Q: What does mTASK give for monoclinic RuBi2O6 (#12) (+1.6% equibiaxial strain in (100))?
A: The calculated band gap is 0.00 eV.

Q: What does r2SCAN0 give for orthorhombic SrSn2Se4 (#43) (remark: it relaxed far from the starting structure)?
A: The calculated band gap is 2.92 eV.

Task: estimate the DFT-HSE06 result for tetragonal TaTi5Rh2 (#115).
Answer: calculated band gap 0.00 eV

Q: What does DFT (LDA) give for tetradymite-type Sb2SeTe2 (#166) (sheared by +2.25% between the [1-100] and [0001] axes)?
A: The calculated band gap is 0.00 eV.
Experimentally, unstrained Sb2SeTe2 (R-3m) has a band gap of 0.34 eV (296 K, optical transmission).

Q: What does DFT-HSE06 give for the rhombohedral PtNiF2(11-20) surface (#166) (film thickness 8.4 Å)?
A: The calculated band gap is 0.00 eV.

Task: estimate the HSE12s result for Ir2Pb5 (C2/c) (on the lattice of Ir2In5).
Answer: calculated band gap 0.00 eV

Q: What does PBEsol+DMFT give for monoclinic RhAlCl6 (#5)?
A: The calculated band gap is 2.24 eV.

Q: What does r2SCANh give for chalcopyrite ZnSnAs2 (I-42d)?
A: The calculated band gap is 0.81 eV.
Measurements on ZnSnAs2 (I-42d) find a band gap of 0.7 eV (polycrystal, thermal gap from Arrhenius slope of high-temperature conductivity).

Task: estimate the DFT-HSE06 result for Ag2HgO2 (P43212).
Answer: calculated band gap 1.39 eV

Q: What does DFT-HSE06 give for triclinic Li2InAlSeS3 (#1) (-0.8% equibiaxial strain in (001))?
A: The calculated band gap is 3.77 eV.

Task: estimate the DFT-HSE06 result for LiY2PtO6 (P21/c).
Answer: calculated band gap 1.12 eV

Task: estimate the DFT-r2SCAN result for Gd(CO3)F (P-62m).
Answer: calculated band gap 3.87 eV

Task: estimate the r2SCANh result for triclinic W4PoTe11O48 (#2).
Answer: calculated band gap 2.57 eV

Q: What does M11 give for α-rubidium azide?
A: The calculated band gap is 10.19 eV.

Q: What does DFT-HSE06 give for tetragonal RbKGeBr4 (#107)?
A: The calculated band gap is 1.54 eV.

Q: What does DFT-HSE06 give for trigonal Ba3SrFe2O9 (#164)?
A: The calculated band gap is 2.29 eV.

Q: What does TM give for monoclinic KNaZn3O4 (#8)?
A: The calculated band gap is 1.13 eV.

Task: estimate the DFT-r2SCAN result for orthorhombic CsBa7Ni9Ru3Zn4GeAs15 (#25).
Answer: calculated band gap 0.00 eV

Task: estimate the DFT-r2SCAN result for orthorhombic YMgB (#63).
Answer: calculated band gap 0.00 eV

Q: What does r2SCAN+rVV10 give for triclinic C30H26Co3O16 (#2)?
A: The calculated band gap is 1.17 eV.

Task: estimate the DFT-HSE06 result for trigonal Na4Sn3GeP4 (#156).
Answer: calculated band gap 1.12 eV

Q: What does SCAN0 give for monoclinic InAl3AsSb3 (#6)?
A: The calculated band gap is 1.66 eV.

Task: estimate the DFT (LDA) result for monoclinic Ba4CoCuO6 (#12).
Answer: calculated band gap 0.00 eV

Q: What does DFT-HSE06 give for a random substitutional alloy of InGaSe (In fraction 0.896) (#194)?
A: The calculated band gap is 1.26 eV.

Task: estimate the HISS result for rhombohedral zirconium(IV) nitride (Zr3N4) (#166).
Answer: calculated band gap 2.41 eV
Experiment gives Zr3N4 (cubic Th3P4 type, I-43d) a band gap of 1.6 eV (direct; spectroscopy combined with theory, soft X-ray spectroscopy).

Q: What does DFT-HSE06 give for rhombohedral scandium trialuminide (ScAl3) (#166) (fixed YAl3 cell)?
A: The calculated band gap is 0.00 eV.

Q: What does DFT-HSE06 give for rhombohedral AgCoS2 (#160)?
A: The calculated band gap is 1.42 eV.

Task: estimate the DFT-PBEsol result for rhombohedral Mn3Cr5Fe3Si5 (#160) (ε_biax = +3% in the (0001) plane, all other strains zero) (remark: doubtful).
Answer: calculated band gap 0.00 eV

Q: What does HSE06+D3 give for monoclinic tin(IV) fluoride (SnF4) (#15)?
A: The calculated band gap is 5.46 eV.

Q: What does DFT-HSE06 give for monoclinic TcSO6F (#14)?
A: The calculated band gap is 4.37 eV.

Q: What does an optimally tuned hybrid with spin-orbit coupling give for PbMg3Cd4Zn8Se16 (P-4m2)?
A: The calculated band gap is 1.53 eV.

Q: What does DFT-r2SCAN give for MgIrGe (P-62m)?
A: The calculated band gap is 0.00 eV.